{"compound": "Cs3GaOS2", "space_group": "P21/c", "method": "r2SCAN", "electronic permittivity by r2SCAN": 3.42}
{"compound": "Ca4ZrTi3Ge4O20", "space_group": "P-1", "method": "r2SCAN", "electronic permittivity by r2SCAN": 4.13}
{"compound": "Sr4Al6WO16", "space_group": "I-43m", "method": "r2SCAN", "electronic permittivity by r2SCAN": 2.61}
{"compound": "MgHfN2", "space_group": "R-3m, #166", "method": "r2SCAN", "electronic permittivity by r2SCAN": 7.19}
{"compound": "B1 scandium(III) nitride", "method": "r2SCAN", "electronic permittivity by r2SCAN": 10.24, "experiment": "ScN (Fm-3m): electronic permittivity = 8.3 (film, spectroscopic ellipsometry)"}
{"compound": "Li3Nb3TeO12", "space_group": "P1, #1", "method": "r2SCAN", "electronic permittivity by r2SCAN": 4.83}